Experimental results

Sc2CrB6 (Pbam, Z = 4, diffraction) by measurement -> unit cell volume 320.6 Å³
BaSn3 (hexagonal, P63/mmc, 8 atoms per cell, single crystal, 300 K, single-crystal X-ray diffraction) by measurement -> unit cell volume 249.2 Å³
Mn2Sb (C38 type, P4/nmm, Z = 2) by measurement -> unit cell volume 109.9 Å³
AlCuO2 (R-3m, hexagonal axes, Z = 3, powder X-ray diffraction) by measurement -> unit cell volume 119.7 Å³
La3BCCl3 (P21/m, Z = 2, diffraction) by measurement -> unit cell volume 354.4 Å³
TmAs (Fm-3m, 8 atoms per cell, diffraction) by measurement -> unit cell volume 186.3 Å³
MgAgSb (I-4c2, Z = 16, 295 K, powder XRD) by measurement -> unit cell volume 1069 Å³
LaRh2 (Fd-3m, 24 atoms per cell, diffraction) by measurement -> unit cell volume 447.2 Å³